Calculated properties

r²SCAN predicts that tricalcium tellurate (R-3) (T = 600 K) has a lattice thermal conductivity (κ_l) along [100] of 4.5 W/mK, a κ_L,b of 4.5 W/mK and a lattice thermal conductivity along [001] of 4.2 W/mK. r²SCAN predicts that Pd2CuAu3 (Cmmm) has a N(E_F) including spin-orbit coupling of 0.37 per eV per atom. r²SCAN predicts that PrPdCd (P-62m) has an atomic volume of 23.3 Å³/atom. In the lab, PrPdCd (P-62m) shows a volume of 22.76 Å³/atom (diffraction). r²SCAN predicts that MgTi3N4 (Cmmm) has a L* of 51, an a* of 1, a b* of -10 and a CIELAB chroma C* of 10. r2SCAN+rVV10 with HSE06 band edges predicts that a Cu3TaS4(100) [P-43m]/La3TaO7(100) [Cmcm] stack has a band offset VBM(film) − VBM(substrate) of 0.25 eV and a band offset CBM(film) − CBM(substrate) of -1.83 eV. r²SCAN predicts that RuCuAl2 (Fm-3m) has a N(E) within ~0.2 eV of E_F of 0.381 states/eV per atom, a Fermi velocity averaged over the Fermi surface of 7.270 10⁵ m/s, an isotropically averaged Drude plasma energy of 6.593 eV and a direction-averaged resistivity scaling figure of merit (ρ_0λ) of 8.866 10⁻¹⁶ Ω m². r²SCAN gives Sr3MgGa (Cmcm) a modulus of elasticity in shear of 14.4 GPa, a modulus of elasticity of 35.1 GPa, a Poisson's ratio (μ) of 0.22, a crystallographic density D_x of 3.22 g/cm3, a bulk modulus B of 20.5 GPa and an A_U of 0.32. HSE06 + SOC predicts that hole transport in AgTaS3 (Cmcm) has a (PF/τ)_max (900 K, abs(S) ≥ 100 μV/K) of 19 ×10¹⁰ W/(m K² s). GGA-PBEsol predicts that Nb2FeNiSn2 (I-42d) has an atomic volume of 17.3 Å³/atom. r2SCAN with HSE06 band edges predicts that K on Mg's site in K2MgH4 (I4/mmm) (in equilibrium with the phases into which the crystal would decompose) (remark: further charges may be stable) has an E_form at the VBM (q = +1) of 1.02 eV and an E_form at the VBM (q = -1) of 4.70 eV. r2SCAN+rVV10 predicts that C13H16N2O9 (P21) has a m_h* (∥ b) of 18 m₀. HSE06 gives CaPdAg (Imma) (using the CaPdCu cell parameters) a calculated band gap E_g of 0.00 eV.